compound, symmetry, case, functional, remark, result, experimental value
rutile MgF2, P42/mnm, self-trapped hole, r2SCAN meta-GGA, -, trapping energy 1.42 eV; level position above the VBM 3.50 eV; structural distortion energy ΔE_dist 2.08 eV; barrier height for site-to-site hopping 0.06 eV, -
LaNiRhZn, R3m, -, r2SCAN meta-GGA, -, "unscreened Drude plasma energy 4.49 eV; minimum principal-axis bare plasma energy ħω_p,min 3.13 eV; ħω of the lowest plasmon 11.46 eV; LSPR quality factor −ε′/ε″ (λ = 633 nm) 0.07; absorptance averaged over the solar spectrum in the opaque limit 42 %; VLT (10 nm film) 23 %", -
BaYTl2(102), No. 123, -, r2SCAN meta-GGA, -, E_surf 0.7 J m-2, -
Li3Ni2SbO6, No. 12, -, r2SCAN+U and HSE06, -, highest polar LO phonon frequency 690 cm-1, -
amorphous O60La40, -, "Cu_i center, mean across sites", HSE06 hybrid DFT, this method missed its lab check; a learned potential made the glass, "vertical charge transition level above the VBM, charge 0 to -1 4.44 eV; energy separation from the vertical 0 → -1 level up to the conduction band edge 0.27 eV; vertical charge transition level above the VBM, charge -1 to 0 2.36 eV; energy separation from the vertical -1 → 0 level up to the conduction band edge 2.38 eV", -
Cu4Zn2Si2Se5S3, P1, -, DFT (PBEsol), -, lowest optical phonon frequency at Γ (imaginary shown as negative) 51.55 cm-1, -
Ba4Ni, No. 43, -, PBEsol+DMFT, -, long-time d-shell moment in the paramagnet (maximum over sites) 0.000 μ_B; largest instantaneous d-shell magnetic moment 0.798 μ_B; quasiparticle mass enhancement 1.011, -
CrB-type ScGa, -, -, r2SCAN meta-GGA, -, mean atomic volume 20 Å³/atom, volume 19.98 Å³/atom (diffraction)
Er2CoRu3Ge4, No. 115, -, r2SCAN meta-GGA, -, bulk modulus B0 147 GPa, -
Al3Y3AgCuIn, No. 174, -, PET-MAD-S 1.6 (machine-learned potential), -, bulk modulus B0 77 GPa, -
VSCl, No. 12, uniaxial strain ε = -2.4% along [010], r2SCAN+D3(BJ), -, a-axis lattice constant 11.95 Å; length of lattice vector b 3.164 Å; c 5.733 Å; crystal density 3.655 g/cc; mean nearest-neighbour distance 2.327 Å; distance from sulfur to the closest atom in its first coordination shell 2.268 Å, -
ordered NaBeAs0.25P0.75, No. 44, -, HSE12, -, lowest optical phonon frequency at Γ (imaginary shown as negative) 88.71 cm-1, -
α-Al2O3, R-3c, -, r2SCAN shifted to the HSE06 gap, -, refractive index in the long-wavelength limit 1.71; ε∞ 2.92; n(589 nm) 1.72; birefringence in the long-wavelength limit 0.010; birefringence at a wavelength of 589 nm 0.010; Vd 95, "refractive index 1.768 (corundum, at 589.3 nm, birefringent), electronic permittivity 3.1 (single crystal, 300 K), size of the birefringence 0.008 (sapphire, single crystal, at 1053 nm)"
Sc7Ga3N2, Cmmm, -, r2SCAN meta-GGA, -, unscreened plasma frequency 2.07 eV; √⟨v_F²⟩ 2.60 ×10⁵ m/s; ρ·λ 31.0 ×10⁻¹⁶ Ω m²; plasma frequency along the direction where it is lowest 1.77 eV; max. plasma freq. 2.30 eV; ρλ product along the best axis 25.1 ×10⁻¹⁶ Ω m², -
CaSc2O4, No. 227, -, r2SCAN meta-GGA, -, magnetization M 0.0 μB/atom, -
Zr2ON2, No. 139, -, r2SCAN shifted to the HSE06 gap, -, "photon energy hν at the 1 per micron onset of direct absorption 3.05 eV; calculated onset energy in excess of the band gap Eg 0.36 eV; photon energy hν at the 10 per micron onset of direct absorption 3.39 eV; α_direct at λ = 589 nm 0.00 per μm; ideal solar cell efficiency η (thickness L = 0.5 μm, direct absorption) 3.4 %", -
Rb2PdTe2, No. 71, -, r2SCAN and r2SCAN+rVV10, -, ε∞ 6.65; ionic contribution to the dielectric constant 2.72; refractive index n 2.58; birefringence δ 1.253; normal-incidence reflectance below the band gap 0.194; optical polarizability 26.9 Å³ per formula unit, -
Au2CdSnTe4, No. 121, -, r2SCAN meta-GGA, -, DOS near EF (about ±0.2 eV) 0.065 states/eV per atom, -
Y8Cu7MgO20, No. 1, -, r2SCAN meta-GGA, -, valence-band effective DOS at room temperature 4.8e+20 cm^-3; splitting between the top valence band and the next same-spin band 0.01 eV; energy distance to the opposite-spin VBM 0.01 eV, -
Mg3Sc2TaN6, No. 12, -, r2SCAN meta-GGA, -, "unscreened Drude plasma energy 2.83 eV; minimum principal-axis bare plasma energy ħω_p,min 2.39 eV; ħω of the lowest plasmon 1.39 eV; transparency window width above the plasmon energy 0.00 eV; absorptance averaged over the solar spectrum in the opaque limit 70 %; VLT (10 nm film) 81 %", -
TiRuAs2O8, No. 38, -, DFT (PBEsol), -, DOS near EF (about ±0.4 eV) 0.339 states/eV per atom, -
filled skutterudite CeRu4As12, -, -, r2SCAN meta-GGA, -, elastic stiffness constant C11 269 GPa; elastic stiffness constant C12 71.0 GPa; elastic stiffness constant C44 83.0 GPa, -
Li2CrVO4, No. 12, -, HSE06 hybrid DFT, -, calculated energy gap 2.6 eV, -
NbS2, No. 166, -0.5% (0001) biaxial strain, GFN1-xTB (tight binding), without LO-TO splitting, highest-frequency Γ mode without LO–TO splitting 360 cm-1, "unstrained NbS2 (3-layer polytype, R3m): highest zone-centre phonon 450 cm⁻¹ (Raman spectroscopy)"